Computed values

Calculations on Cu2GeS3 (copper germanium sulfide) in C2221 with r2SCAN meta-GGA yield a least direct gap in r2SCAN, from whose bands the model starts of 0.59 eV. When Cu2GeS3 (Cc) is measured, the band gap is 1.59 eV (exciton photoluminescence).